First-principles data

## vanadium(IV) oxide(M1)
r²SCAN+U results
remark: the magnetic order is undecided
largest atomic moment: 0.82 μB
magnetisation: 0.39 T
lead of parallel spins over the best other order: 0.4 meV per magnetic atom

## rock-salt zinc(II) selenide
r²SCAN, from the optical spectrum results
plasma energy of the free electrons: 2.37 eV

## Nb2In (I4/mmm)
r2SCAN meta-GGA results
elastic constant (C11): 214 GPa
elastic constant (C12): 139 GPa
elastic constant (C13): 95.8 GPa
elastic constant (C33): 198 GPa
elastic constant (C44): 90.9 GPa
elastic constant (C66): 104 GPa

## smirnite (Bi2O5Te)
HSE06 hybrid DFT results
computed band gap: 3.36 eV
experiment: band gap = 3.21 eV

## zircon-type samarium orthovanadate
r2SCAN meta-GGA results
remark: 4f moments left out
magnetic moment: 0.00 μB per atom

## cubic GaMgRhZr (F-43m)
r2SCAN meta-GGA results
mean Bader basin volume (Mg): 5.5 Å³
mean Bader basin volume (Zr): 14.6 Å³
mean Bader basin volume (Rh): 26.3 Å³
mean Bader basin volume (Ga): 21.6 Å³

## cubic AlCo4Nb (F-43m), uniaxial strain ∥ [001]: -0.75%
DFT-LDA results
density of states within about 0.2 eV of the Fermi level: 1.166 states/eV per atom
energy relative to the unstrained cell: 0.495 meV/atom
uniaxial stress, positive in tension: -1.725 GPa

## ScNbO4 (Pnc2), at 600 K
r2SCAN meta-GGA results
cubic forces at classical thermal displacements percent of harmonic: 20
four phonon percent of heat carrying phonons scattering: 6
tunnelling percent of conductivity: 20

## orthorhombic Cs2Te (caesium telluride) (Pnma)
r²SCAN and r²SCAN+rVV10 results
highest polar longitudinal frequency: 112 cm-1

## monoclinic GaMg2Pd2 (C2/c), (111) surface plane
r2SCAN meta-GGA results
work function: 3.64 eV

## orthorhombic K2O5P2S (Imm2)
DFT-LDA results
mean electronic relative permittivity: 2.162
long-wavelength refractive index (mean over directions): 1.470

## orthorhombic Au3O2Rb5 (Pbam)
r²SCAN+rVV10 results
field gradient Vzz (O): 11.0 ×10²¹ V/m²
field gradient's asymmetry (O): 0.01
quadrupole coupling size (O): 6.81 MHz
highest NQR line (O): 2.04 MHz